With r²SCAN, we obtain for Hf2Ni2Be15 intermetallic [R-3m, rhombohedral] a mean atomic volume of 9.5 A^3/atom.
Calculations on Cd2SiO4 [I-4, tetragonal] with HSE06 yield a mean atomic volume of 15.4 A^3/atom.
With r²SCAN, we obtain for AuIn2 intermetallic [Fm-3m, cubic] a mean atomic volume of 23.7 A^3/atom. In the lab, it shows a volume of 22.91 Å³/atom (diffraction).
With r²SCAN, we obtain for the nickel palladium cobalt sulfide NiPdCo4S8 [F-43m, cubic] a mean atomic volume of 14.9 A^3/atom.
With r²SCAN, we obtain for the potassium indium iodide KInI4 [I222, orthorhombic] a mean atomic volume of 48.9 A^3/atom.
Calculations on LiSiBO4 [C222_1, orthorhombic] with r²SCAN yield a mean atomic volume of 9.4 A^3/atom. Experimentally, LiSiBO4 (I-4) has a volume of 9.29 Å³/atom (diffraction).
Calculations on NbAl intermetallic [P-3m1, trigonal] with SevenNet-l3i5 (machine-learned potential) yield a mean atomic volume of 17.5 A^3/atom.
Calculations on the rubidium thallium chromium oxide RbTl2Cr3O12 [C2/m, monoclinic] with r2SCAN+rVV10 yield a mean atomic volume of 16.2 A^3/atom.